Calculated properties

Y₃PtIn₃Ge₂ in P6̄2m was studied in r²SCAN, where its V_zz at the Ge nucleus equals -10.9 ×10²¹ V/m², its asymmetry parameter η of the Ge EFG tensor equals 0.00, its abs(C_Q) for Ge equals 51.8 MHz and its highest zero-field quadrupole resonance frequency of the Ge nuclei equals 8.64 MHz.

Within r2SCAN+rVV10, Ca5SnSe6 in C2/m (at 600 K) is found to have a phonon thermal conductivity (κ_ph) of 2.2 W m-1 K-1, a lattice thermal conductivity κ_pure of isotopically pure material of 2.3 W m-1 K-1, a lattice thermal conductivity at a grain size of 100 nm of 1.7 W m-1 K-1, a lattice thermal diffusivity of 1.4 mm²/s, a C_V/V of 1.57 MJ/(m³ K) and an anharmonic phonon linewidth as a percentage of phonon frequency (weighted by heat capacity) of 3.7.

Heusler PrAu₂In was studied in r²SCAN, where its mean Pr Bader volume equals 19.0 Å³, its mean Au Bader volume equals 25.4 Å³ and its mean In Bader volume equals 20.7 Å³.

Within GGA-PBEsol, Pb3O4 in P42/mbc (-1% biaxial strain in the (100) plane) is found to have a directionally averaged hole effective mass (harmonic mean) of 1.087 m_e, a strain energy of 0.571 meV per atom and a mean biaxial stress (tension positive) of -0.437 GPa.

Pt2InBi in P-6m2 was studied in r²SCAN, where its formation energy equals -0.46 eV atom⁻¹.

Within r2SCAN+rVV10 with HSE06 band edges, a cubic HfN (100)/tetragonal Ba₂ZrO₄ (001) Schottky contact (remark: this method failed a lab check: a barrier's change between two metals on one substrate) is found to have a Schottky barrier to the conduction band of 0.175 eV and a Schottky barrier to the valence band of 4.43 eV.

Within the study of a defect (r2SCAN, against HSE06's band edges), interstitial H in BeZnPo2 in I-42d is found to have a ΔE_f of the defect at midgap under optimal growth conditions for its formation of 1.86 eV.

Sr₄HfO₆ in R3̄c was studied in r²SCAN, where its CBM effective mass equals 1.90 m_e.

NiGaCr4S8 in F-43m was studied in r²SCAN, where its specific heat c_v at 298 K equals 0.514 J/(g K).

Within r2SCAN+rVV10, Sb₄Se₃S₃ in P2₁/m is found to have a computed electronic band gap of 1.17 eV. In the lab, Sb4Se3S3 (alloy, Pnma) shows a band gap of 1.33 eV (nanostructure, optical absorption).

Within HSE, N on Se's site in Si2Se3S in Cm (site 2a at 0.37 0 0.09) (remark: further charges may be stable) is found to have a charge-state transition level (−/0) referenced to the VBM of 0.89 eV and a charge-state transition level (−/0) under the CBM of 2.00 eV.

Within r2SCAN+U, ZnNiP₂O₇ in P1̄ is found to have a T_N of 4.3 K, a mean-field estimate of the ordering temperature of 9.2 K, a Weiss temperature of -9.2 K, a bandwidth of the spin-wave dispersion of 2.4 meV, a maximum magnon velocity of 1.5 km/s and a minimum spin-wave velocity of 0.39 km/s.

Holes in La₂(CN₂)NCl in Cmmm was studied in HSE06 + spin-orbit coupling, where its thermoelectric power at room temperature and a carrier density of 1e+18 cm⁻³ equals 562 uV/K, its thermoelectric power at room temperature and a carrier density of 1e+19 cm⁻³ equals 366 uV/K, its thermoelectric power at room temperature and a carrier density of 1e+20 cm⁻³ equals 185 uV/K and its thermoelectric power at room temperature and a carrier density of 1e+21 cm⁻³ equals 43 uV/K.

Ir₃Zn₇ in C2/m was studied in r²SCAN, where its intraband plasma frequency equals 4.86 eV, its Fermi-surface rms average of v_F equals 6.85 ×10⁵ m/s, its ρλ equals 15.3 ×10⁻¹⁶ Ω m², its min. plasma freq. equals 3.85 eV, its maximum Drude plasma frequency equals 5.50 eV and its resistivity–mean free path product along the best axis equals 12.2 ×10⁻¹⁶ Ω m².

RuOs in P6̄m2 was studied in r²SCAN, where its net magnetization equals 0.00 μB per atom.

YNbO₄ in P2/c (evaluated at temperature T = 600 K) was studied in r²SCAN, where its phonon thermal conductivity (κ_ph) equals 3.6 W m-1 K-1, its lattice thermal conductivity κ_pure of isotopically pure material equals 3.6 W m-1 K-1, its lattice thermal conductivity at a grain size of 100 nm equals 3.1 W m-1 K-1, its lattice thermal diffusivity equals 1.1 mm²/s, its C_V/V equals 3.13 MJ/(m³ K) and its anharmonic phonon linewidth as a percentage of phonon frequency (weighted by heat capacity) equals 4.3.